Values from experiment

compound & method & volume of the unit cell \\
\hline
K2PO3F (Pnma, Z = 4, diffraction) & experiment & 456.2 Å³, or 16.29 Å³ per atom \\